Calculated properties

| compound | symmetry | case | functional | remark | result | experiment |
|---|---|---|---|---|---|---|
| TiW5 | Cmmm | - | r²SCAN | - | theoretical E_g 0.00 eV | - |
| ordered W0.25Mo0.75S2 | P-6m2 | S monovacancy, Wyck. 2h, x/a = 1/3, y/b = 2/3, z/c = 0.44 | r2SCAN+rVV10 with HSE06 band edges | - | 0–0 transition energy for hole capture starting from charge state -1 0.94 eV; lattice relaxation energy for hole capture by the -1 charge state 0.06 eV; PL peak position for radiative hole capture by the -1 charge state 0.89 eV; emission linewidth at room temperature for hole capture by the -1 charge state 0.13 eV | - |
| KLi2S4Sb | I-42m | - | HSE06 | - | bulk modulus B 26 GPa | - |
| chalcopyrite AgGaSe2 | I-42d | Ga on Ag's site | r2SCAN+rVV10 with HSE06 band edges | further charges may be stable | 0–0 transition energy for hole capture starting from charge state +1 0.96 eV; lattice relaxation energy for hole capture by the +1 charge state 0.39 eV; mean phonon energy of the q → q + 1 hole-capture transition with q = +1 19 meV; lower limit on the Huang–Rhys factor for hole capture by a center of charge +1 20.5; classical barrier height E_b for nonradiative h⁺ capture at q = +1 0.21 eV; PL peak position for radiative hole capture by the +1 charge state 0.57 eV | - |
| ScInCdAl | Pmmm | - | HSE06 | - | minimum optical phonon frequency ω_min at the Γ point (imaginary modes negative) 83.90 cm⁻¹ | - |
| InTi3Se6 | P-3m1 | - | r2SCAN+rVV10 | - | formation energy from the elements -1.18 eV atom⁻¹ | - |
| C20H10F2N2O2 | P-1 | - | r2SCAN+rVV10 with HSE06 band edges | - | n-type pinning energy below the conduction band minimum 1.37 eV | - |
| Ag2P4Sr3Zn2 | P-3m1 | - | GGA-PBEsol | - | minimum optical phonon frequency ω_min at the Γ point (imaginary modes negative) 49.06 cm⁻¹ | - |
| SbTeSe3 | P21/m | (001) surface, ending in half a plane of Te over Se | r2SCAN+rVV10 | - | work function φ 5.17 eV | - |
| F2O3Sr2Ti | P4/nmm | evaluated at temperature T = 300 K | r²SCAN | - | ω at 50% κ_ph accumulation (100 nm grains) 110 cm⁻¹; ω at 90% κ_ph accumulation (100 nm grains) 419 cm⁻¹ | - |
| C6H16Ga2Cl4N2 | P-1 | in the C6H16Al2Cl4N2 lattice | GLLB-SC | - | theoretical E_g 7.24 eV | - |
| CdCrF6 | R-3 | - | HLE16 | - | largest local spin magnetic moment μ_spin 2.388 μB | - |
| PtGeTe | Pmn21 | - | r²SCAN | - | CIELAB lightness L* 77; a* 2; CIE 1976 b* coordinate -3; C* (CIELAB color) 3 | - |
| HfO2(210) (polar orthorhombic hafnia structure) covered by Y(0001) | - | - | r2SCAN+rVV10 with HSE06 band edges | - | electron injection barrier 1.40 eV | - |
| La3P2 | P-3m1 | - | r2SCAN+rVV10 | - | V/N 31.8 A^3/atom | - |
| As4HfNi3PdZr2 | Pm | - | r2SCAN+SOC | The undoped crystal's own electrons and holes change the coefficient by 10 μV/K or more up to 10²¹ per cm³ at 300 K, up to 10²¹ at 600 K and up to 10²¹ at 900 K, and the second set's often at heavier doping and lower temperature too. Those values, of which some even have their sign reversed, hang on the overlap, and on giving electrons and holes the same relaxation time. r2SCAN can close a real gap. HSE06 gives these bands no gap | Seebeck coefficient α without doping (third most conductive axis, T = 300 K) -9 μV K⁻¹; Seebeck coefficient α without doping (third most conductive axis, T = 600 K) -34 μV K⁻¹; Seebeck coefficient α without doping (third most conductive axis, T = 900 K) -50 μV K⁻¹ | - |
| Ni3Sn4(001) on top of CsH(100) | - | - | r2SCAN+rVV10 | - | shortest nearest-neighbour distance across the interface 1.54 Å; interfacial dipole 3.11 eV | - |
| CsBaMn2I8 | P-3 | - | r2SCAN+U+rVV10 | - | formation energy from the elements -1.13 eV atom⁻¹ | - |
| Ca4ClIN2 | P-6m2 | - | r²SCAN | - | minimum optical phonon frequency ω_min at the Γ point (imaginary modes negative) 63.42 cm⁻¹ | - |
| F5MgMo | C2/c | - | r2SCAN+U | - | theoretical direct-gap volume deformation potential a_V -1.93 eV; d ln M/d ln V 0.06; K 73.8 GPa | - |
| Mn2Ir3Ga | P4/mmm | - | r²SCAN | - | net magnetization 0.00 μB per atom | - |
| Ca3O6W | P21/c | - | HSE06 | - | theoretical E_g 4.76 eV | band gap 3.6 eV (powder, diffuse reflectance) |
| Ba2Fe2O5 | P21 | - | PET-OMat corrected by r2SCAN+U, by classical dynamics | - | activation energy of oxygen self-diffusion with 2% vacancies on the oxygen sublattice from molecular dynamics with a DFT-corrected interatomic potential 0.58 eV; log₁₀ D*(O) (value or upper bound, 1200 K, 2% O vacancies, MD with a DFT-corrected MLIP) -5.80 cm²/s; log O-ion conductivity (or upper bound) at 1200 K with 2% O vacancies -0.24 log₁₀ of S/cm | - |
| (11-20)-oriented Al2MoN4W surface | P3m1 | film thickness 7.5 Å | GGA-PBEsol | - | theoretical E_g 0.00 eV | - |
| Ge2Lu2O7 | C2/m | - | r²SCAN | - | electron m* at 33° relative to the c axis 0.38 m0; effective electron mass at 33° to the a* axis 0.44 m0; effective electron mass in the b direction 0.44 m0 | - |
| C2HfNb2 | Immm | - | r²SCAN | - | shear modulus 138 GPa; elastic modulus (E) 341 GPa | - |
| B4Ir2La2Rh3 | Fmmm | - | r²SCAN | - | ratio of absorption cross-section to particle volume for a small sphere suspended in water at wavelengths of 400 to 700 nm 14 μm²/μm³; ratio of absorption cross-section to particle volume for a small sphere suspended in water at wavelengths of 700 to 1350 nm 4.0 μm²/μm³ | - |
| Ca2O4Pd | Fd-3m | - | MACE-MPA-0 (machine-learned potential) | doubtful: the cell is unstable against strain in DFT | c11 61.72 GPa; c12 101.8 GPa; c44 25.15 GPa | - |
| Ra2LuPoO6 | Fm-3m | - | r²SCAN | - | Ra 6d partial density of states at the Fermi level per eV per Ra atom 0.002; Lu 5d partial density of states at the Fermi level per eV per Lu atom 0.13; Lu 4f partial density of states at the Fermi level per eV per Lu atom 0.063; Po 6p partial density of states at the Fermi level per eV per Po atom 0.010; O 2p partial density of states at the Fermi level per eV per O atom 0.32 | - |
| BaCaGa4O8 | P-31m | - | r²SCAN | - | formation energy from the elements -2.46 eV atom⁻¹ | - |
| S2SnTe2Zr | P3m1 | ε_[11-20] = +1.5%, uniaxial | r2SCAN+D3(BJ) | - | minimum optical phonon frequency ω_min at the Γ point (imaginary modes negative) 21.49 cm⁻¹ | - |
| Au4TiZn3 | P4/mmm | - | r2SCAN+SOC | - | formation energy from the elements -0.29 eV atom⁻¹ | - |